{"formula": "orthorhombic LuFeO3", "sg": "Pnma", "xc": "LDA", "spin moment at the Fe site [μB]": 0.80, "measured": "LuFeO3 (P63cm): ordered moment 2.84 μB (for Fe, 6 K, neutron diffraction)"}